Within r2SCAN+rVV10, erbium bismuth sulfide (ErBiS$_3$) (space group Pnma) is found to have an average volume per atom of 24 A^3/atom.
Within r2SCAN, intermetallic ScMgIn (space group P$\bar{6}$2m) is found to have an average volume per atom of 23 A^3/atom.
Within HSE06, O$_7$S$_2$Ti$_3$Y$_2$ (space group Amm2) is found to have an average volume per atom of 14 A^3/atom.
magnesium orthotitanate (space group Imma) was studied in rigid-ion Morse (force field), where its average volume per atom equals 11 A^3/atom.
Ba2Ir4Al18H (space group Amm2) (no spin) was studied in r2SCAN, where its average volume per atom equals 19 A^3/atom.
Measurements on SbF3 (Ama2) find a volume of 16.76 Å³/atom (diffraction). Within PBEsol, antimony trifluoride (space group Ama2) is found to have an average volume per atom of 16 A^3/atom.
indium gallium telluride (InGaTe$_2$) (space group P4/mmm) (under 1.5 GPa pressure) was studied in PBEsol, where its average volume per atom equals 26 A^3/atom.
Within r2SCAN, intermetallic Ba$_4$Zn$_2$Al$_3$ (space group C2/m) is found to have an average volume per atom of 32 A^3/atom.